Computed values

O6RhSr4 [R-3c] / r2SCAN (remark: the magnetic order is undecided) / max. atomic moment: 0.52 Bohr magnetons / magnetization: 0.07 T / lowest energy among non-FM spin configurations, referenced to FM: 0.0 meV per magnetic atom; vs experiment: ordered moment 0.66 μB (for Rh, at 3 K, by neutron diffraction, on a polycrystal)